## Ti2Cu3 (P4/nmm, Z = 2, diffraction)
Experimental results
unit-cell volume: 136.7 Å³